Q: What does hybrid DFT (HSE06) give for Mg2MnN3 (space group P-1) (-1% uniaxial strain along [001]) (remark: doubtful: the step to a band edge, which was taken from another method's bands, may not hold here)?
A: The calculated E<sub>gap</sub> is 2.05 eV.

Task: estimate the DFT (r2SCAN) result for Cs<sub>2</sub>KAuF<sub>6</sub> (space group Fm-3m, No. 225).
Answer: mean atomic volume 20.0 Å³/atom

Task: estimate the r²SCAN+rVV10 result for KGdNb<sub>6</sub>Cl<sub>18</sub> (space group R3, No. 146).
Answer: formation enthalpy -1.85 eV atom⁻¹

Task: estimate the optPBE-vdW result for the ZrNiCuAl (11-20) surface (space group P-6m2, No. 187) (6.2 Å film).
Answer: calculated E<sub>gap</sub> 0.00 eV

Task: estimate the r²SCAN+SOC result for hole-type charge carriers in AgCu<sub>2</sub>TaS<sub>4</sub> (space group P-42m, No. 111).
Answer: Seebeck coefficient S at T = 900 K and doping concentration 1e+18 cm⁻³ 733 uV/K, Seebeck coefficient S at T = 900 K and doping concentration 1e+19 cm⁻³ 534 uV/K, Seebeck coefficient S at T = 900 K and doping concentration 1e+20 cm⁻³ 339 uV/K and Seebeck coefficient S at T = 900 K and doping concentration 1e+21 cm⁻³ 159 uV/K

Task: estimate the hybrid DFT (HSE06) result for ZrIn<sub>2</sub>Ga (space group I4/mmm, No. 139).
Answer: frequency of the lowest Γ-point optical mode (negative values denote imaginary frequencies) 88.46 1/cm

Task: estimate the hybrid DFT (HSE06) result for Fe<sub>3</sub>OF<sub>5</sub> (space group Pmn2<sub>1</sub>, No. 31).
Answer: max. abs. magnetic moment per Fe atom (within atomic spheres) 3.97 Bohr magnetons and max. abs. magnetic moment per O atom (within atomic spheres) 0.28 Bohr magnetons

Q: What does DFT (r2SCAN) give for AcGaAlH (space group P3m1, No. 156)?
A: The number of electrons in occupied 4p states per Ga atom is 2.4, the centroid of the occupied Ga 4p PDOS (E<sub>VBM</sub> = 0) is -2.09 eV, the number of electrons in occupied 3p states per Al atom is 1.9, the centroid of the occupied Al 3p PDOS (E<sub>VBM</sub> = 0) is -3.62 eV, the number of electrons in occupied 1s states per H atom is 1.0 and the centroid of the occupied H 1s PDOS (E<sub>VBM</sub> = 0) is -5.32 eV.

Q: What does DFT (r2SCAN) give for Nb<sub>4</sub>CoRu<sub>5</sub> (space group C2/m, No. 12)?
A: The V<sub>zz</sub> at the Co nucleus is 4.14 ×10²¹ V/m², the asymmetry parameter η of the Co EFG tensor is 0.50, the modulus of the cobalt nuclear quadrupole coupling e²Qq/h is 42.1 MHz and the highest Co NQR frequency is 8.78 MHz.

Q: What does DFT (PBEsol) give for Cs<sub>2</sub>IrClBr<sub>5</sub> (space group I4mm, No. 107)?
A: The net magnetization is 0.11 μB/atom.

Q: What does DFT (r2SCAN) give for Li2AgSb (space group F-43m) (remark: signs depend on the cell's orientation)?
A: The piezoelectric strain constant d14 is 0.8 pC/N.

Task: estimate the MS-B86bl result for Cu3Au-type Pt<sub>3</sub>Cd.
Answer: N(E) within ~0.2 eV of E<sub>F</sub> 0.894 states/eV per atom and Fermi-surface average of v<sub>F</sub> 4.445 10⁵ m/s

Q: What does r²SCAN+SOC give for electron transport in Ag2HgSnTe3S (space group Cm) (remark: The undoped crystal's own electrons and holes change the coefficient by 10 μV/K or more up to 10¹⁸ per cm³ at 300 K, up to 10¹⁹ at 600 K and up to 10¹⁹ at 900 K, and the second set's often at heavier doping and lower temperature too. Those values hang on the gap, and on giving electrons and holes the same relaxation time. r2SCAN usually makes a gap too narrow. HSE06 gives these bands a gap of 0.43 eV)?
A: The Seebeck coefficient S at T = 600 K and doping concentration 1e+18 cm⁻³ is -143 uV/K, the Seebeck coefficient S at T = 600 K and doping concentration 1e+19 cm⁻³ is -198 uV/K and the Seebeck coefficient S at T = 600 K and doping concentration 1e+20 cm⁻³ is -108 uV/K.

As measured, SrTiO3 (cubic perovskite, Pm-3m) has a surface ionisation energy of 7.5 eV ((001) face, photoelectron spectroscopy).
Q: What does HSE12s give for the SrTiO<sub>3</sub> (010) surface (space group P2<sub>1</sub>/m, No. 11) (5.8 Å film)?
A: The VBM depth below vacuum is 6.32 eV.

Task: estimate the DFT (r2SCAN) result for CoRuP<sub>4</sub> (space group P2/m, No. 10).
Answer: optical absorption per unit volume of a small spherical particle in water between 400 and 700 nm 4.4 μm²/μm³ and optical absorption per unit volume of a small spherical particle in water between 700 and 1350 nm 1.6 μm²/μm³

Q: What does r²SCAN+rVV10 shifted to the HSE06 gap give for Ba<sub>3</sub>LaBiS<sub>6</sub> (space group R-3c, No. 167)?
A: The ordinary refractive index at 589 nm is 2.60 and the index of refraction for c-polarized light (589 nm) is 2.74.